Simulation summary

| compound | symmetry | case | theory | remark | result | measured |
|---|---|---|---|---|---|---|
| V2WMo | Fm-3m | at 6 GPa | DFT-LDA | - | softest optical mode frequency at q = 0 (negative if unstable) 206.1 cm⁻¹ | - |
| Gd3NbO4S3 | Pna2_1, no. 33 | - | r2SCAN meta-GGA | - | Vzz(Nb) 13.9 ×10²¹ V/m²; ηQ(Nb) 0.80; Nb quadrupolar coupling magnitude 107 MHz; highest Nb NQR frequency 16.9 MHz | - |
| amorphous LaAlO3 | - | Si on Al's site, mean over sites | HSE06 hybrid DFT | this method failed its lab check; a learned potential made the glass | (-/+) CTL above the VBM 4.60 eV; (-/+) CTL below the CBM 0.67 eV | - |
| AlTi4Se4S4 | F-43m, no. 216 | - | r²SCAN shifted to the HSE06 gap | - | linear absorption coefficient (direct transitions, 589 nm) 0.24 per μm; photovoltaic efficiency limit of a 0.5 μm film from direct optical transitions 24.2 % | - |
| NiTi4S8 | F-43m | - | r2SCAN meta-GGA | - | magnetization M 0.00 Bohr magnetons per atom | - |
| Cr2N | P-31m, no. 162 | double counting: fixed, bands: pbesol, kelvin: 600 | PBEsol+DMFT at 600 K with a fixed double counting | - | smaller of the magnetic-ion shares of the valence and conduction band edge states in DMFT, taken as 0 when no gap exists or a wide band sets it 0.00 % | - |
| BaPdPtBi2 | P21/m | - | r²SCAN+rVV10 | - | ε2 at 0.5 eV excluding the intraband (Drude) term 69; ε2 at 0.75 eV excluding the intraband (Drude) term 41; ε2 at 1 eV excluding the intraband (Drude) term 26; ε2 at 1.25 eV excluding the intraband (Drude) term 17; ε2 at 1.5 eV excluding the intraband (Drude) term 13; ε2 at 2 eV excluding the intraband (Drude) term 12 | - |
| hexagonal antiperovskite Ba3SbN | P63/mmc | O on Sb's site | r²SCAN+rVV10 with HSE06 band edges | further charges may be stable | (0/+) CTL above the VBM 0.67 eV; (0/+) CTL below the CBM 0.76 eV | - |
| BaAg2In3 | Cmcm, no. 63 | - | r2SCAN meta-GGA | - | Vzz(Ba) 5.33 ×10²¹ V/m²; ηQ(Ba) 0.92; Ba quadrupolar coupling magnitude 30.4 MHz; highest Ba NQR frequency 17.2 MHz; Vzz(Ag) 3.40 ×10²¹ V/m²; ηQ(Ag) 0.65 | - |
| largely disordered HfRu in contact with a-Al2O3, with 7 O/nm² at the interface | - | - | r²SCAN with HSE06 band edges | a learned potential made the glass; doubtful | Schottky barrier height for holes 4.493 eV | - |
| C5H4N2O3S2 | P-1, no. 2 | - | r²SCAN+D3(BJ) | - | cell length a 5.758 Å; b lattice parameter 7.339 Å; unit-cell edge length c 8.975 Å; theoretical density 1.965 g/cm^3; average nearest-neighbor distance 1.232 Å; distance from sulfur to the closest atom in its first coordination shell 1.733 Å | a = 5.833, b = 7.459, c = 9.197 Å (293 K, X-ray diffraction, on the paper's own axes) |
| Pt6ZnBi | P4/mmm, no. 123 | - | r2SCAN meta-GGA | - | incompressibility 206 GPa | - |
| Sr3TeS2 | Immm, no. 71 | F_Te, at the allowed chemical potentials that minimize its formation energy | r²SCAN+rVV10 with HSE06 band edges | - | formation energy (charge +1, Fermi level at VBM) -1.55 eV; formation energy (charge 0, Fermi level at VBM) 0.70 eV | - |
| Mg6NiCoO8 | P4/mmm | - | r²SCAN+U | - | Ni 3d PDOS per atom integrated over occupied states 8.2; nickel 3d band centre (filled states only, valence band top at zero) -3.06 eV; Co 3d PDOS per atom integrated over occupied states 7.2; cobalt 3d band centre (filled states only, valence band top at zero) -2.48 eV; O 2p PDOS per atom integrated over occupied states 5.5; oxygen 2p band centre (filled states only, valence band top at zero) -3.01 eV | - |
| Cs2Cd2AsBi | P4mm, no. 99 | - | TM | - | volume 33.8 Å^3/atom | - |
| CsRbOs2O8 | C2/m, no. 12 | - | r²SCAN+rVV10 shifted to the HSE06 gap | - | index of refraction at 12° to the a-axis for a wavelength of 589 nm 1.56; refractive index along the b axis at 589 nm 1.65; refractive index at 589 nm at 12° to the c axis 1.69 | - |
| Li3Nb2VO6 | C2/m, no. 12 | - | r²SCAN+U shifted to the HSE06 gap | - | RI (long-wavelength limit) 2.98; electronic dielectric constant 8.90; refractive index at 589 nm 3.62; Δn (long-wavelength limit) 1.575; double refraction for 589 nm light 3.444; threshold energy for direct absorption of 1 per micrometer 1.26 eV | - |
| Ti2Mo2S7Te | P3m1 | - | DFT-LDA | - | DOS within ~0.4 eV of EF 0.396 states/eV per atom; electron spin polarization in an energy window around EF 3.81 %; largest single-site spin moment (m_max) 0.308 μB | - |
| MnIn2S2Se2 | C2, no. 5 | uud spin arrangement | HSE06 hybrid DFT | - | largest single-site spin moment (m_max) 4.422 μB; energy relative to the ferromagnetically initialized state -2.578 meV per Mn atom | - |
| Cs2Li2RhO4 | Immm, no. 71 | - | r2SCAN meta-GGA | doubtful: it includes the strain energy of another functional's geometry | E_form -1.47 eV per atom | - |
| C10H14CuIS2 | C2/m, no. 12 | - | r²SCAN+rVV10 | - | ∂Eg/∂p -5.4 meV/GPa; calculated volumetric deformation potential of the energy gap 0.05 eV; calculated direct band gap deformation potential ∂Eg,dir/∂ln V -0.03 eV; K 9.8 GPa | - |
| Sr3AuIn3 | C2/m, no. 12 | - | r2SCAN meta-GGA | - | plasma frequency ωp 2.77 eV; root-mean-square Fermi velocity 3.74 ×10⁵ m/s; bulk resistivity × electron mean free path 27.9 ×10⁻¹⁶ Ω m²; plasma frequency along the direction where it is lowest 1.49 eV; ωp,max 4.15 eV; ρ × λ (best axis) 13.1 ×10⁻¹⁶ Ω m² | - |
| Ca2Zn17 | R-3m, no. 166 | - | r2SCAN meta-GGA | - | lightness (L*) 86; colour parameter a* -1; yellowness (b*) -2; CIELAB chroma C* 2 | - |
| MgZn2(AsO4)2 | P2_1/c, no. 14 | V_As | r²SCAN with HSE06 band edges | - | (2+/3+) CTL above the VBM 0.04 eV; (2+/3+) CTL below the CBM 4.84 eV; (+/2+) CTL above the VBM 1.96 eV; (+/2+) CTL below the CBM 2.93 eV; (0/+) CTL above the VBM 1.98 eV; (0/+) CTL below the CBM 2.91 eV | - |